Simulation summary

We ran HSE on Ba2STe (No. 160) and found that its calculated band gap is 3.1 eV. We ran HSE on Y7C2NI12 (No. 2) and found that its calculated band gap is 1.7 eV. We ran HSE on PuBr2Cl4 (C2/m) and found that its calculated band gap is 0.9 eV. When Ag2GeS2Te (No. 44) (+3% shear strain between [001] and [100]) is calculated with GGA-PBEsol (remark: doubtful: the gap is so narrow that the bands may be crossed or inverted), the calculated band gap is 0.0 eV. We ran rVV10 on TiWSe4 (No. 10) and found that its calculated band gap is 0.0 eV. When B7N5As2 (I-4m2) (on the lattice of B7N5P2) is calculated with GGA-PBEsol, the calculated band gap is 0.0 eV. We ran HSE on DyUO4 (No. 141) (remark: 4f levels left out) and found that its calculated band gap is 2.6 eV. When CaRuSiSe5 (No. 4) is calculated with r²SCAN, the calculated band gap is 0.7 eV. We ran HSE on CuScHfSe4 (No. 74) and found that its calculated band gap is 0.6 eV. We ran GW (G₀W₀@r²SCAN) on silver thiophosphate (No. 31) (-0.5% biaxial strain in the (100) plane) and found that its calculated band gap is 2.2 eV. When unstrained Ag3PS4 (Pmn21) is measured, the optical gap is 2.43 eV (at room temperature, by diffuse reflectance). When Sr2VS4 (No. 34) is calculated with HSE, the calculated band gap is 1.8 eV. We ran DD-RSH-CAM with spin-orbit coupling on SrAlH5 (No. 19) and found that its calculated band gap is 5.6 eV. When Rb2NaMn3F12 (No. 2) is calculated with HSE, the calculated band gap is 3.6 eV. When NaMoO2(AsO4) (No. 29) is calculated with HSE, the calculated band gap is 4.2 eV. We ran GLLB-SC on CN (No. 58) (-1% uniaxial strain along [010]) and found that its calculated band gap is 5.5 eV. We ran HSE on TiNiCuAl (No. 164) (on the lattice of HfNiCuAl) and found that its calculated band gap is 0.0 eV. We ran OFR2 on Ta3AlC (No. 63) and found that its calculated band gap is 0.0 eV. We ran HSE on CaZnBi (No. 12) and found that its calculated band gap is 0.1 eV. When CsInCl3 (No. 87) (on the r2SCAN+rVV10 structure) is calculated with G₀W₀@r²SCAN, plus r²SCAN's shift by spin-orbit coupling, the calculated band gap is 3.6 eV. As measured, CsInCl3 (I4/m) has an optical gap of 2.9 eV (charge-ordered distorted double perovskite, 300 K, optical absorbance in diamond anvil cell). When Cd4Br3Cl5 (No. 6) is calculated with HISS, the calculated band gap is 4.8 eV. We ran HSE on thallium(III) bromide (No. 12) and found that its calculated band gap is 2.4 eV. We ran r²SCAN on Sc2MgRh5Si2 (P4/mbm) and found that its calculated band gap is 0.0 eV. We ran HLE16 on SnPt2O6 (No. 12) and found that its calculated band gap is 1.8 eV. We ran HSE on RaSrBr4 (No. 166) and found that its calculated band gap is 5.3 eV. When the (001) surface of YScInN3 (P4/nmm) (13.9 Å film) is calculated with HISS, the calculated band gap is 2.2 eV. We ran HSE on Mn6VO12 (No. 148) and found that its calculated band gap is 0.0 eV. We ran HSE on Tl3Cu2NiF9 (No. 164) and found that its calculated band gap is 2.4 eV. When Mn2RhO6 (No. 162) is calculated with HSE, the calculated band gap is 1.3 eV. We ran HSE on ScBr2Cl (No. 12) and found that its calculated band gap is 4.1 eV. When Cs2NaNpBr6 (No. 225) is calculated with r²SCAN+rVV10, the calculated band gap is 1.9 eV. We ran GGA-PBEsol on Rb2InBiBr6 (No. 146) and found that its calculated band gap is 1.1 eV. When TiZnRhGa (No. 119) is calculated with GGA-PBEsol (remark: doubtful: the gap is so narrow that the bands may be crossed or inverted), the calculated band gap is 0.0 eV.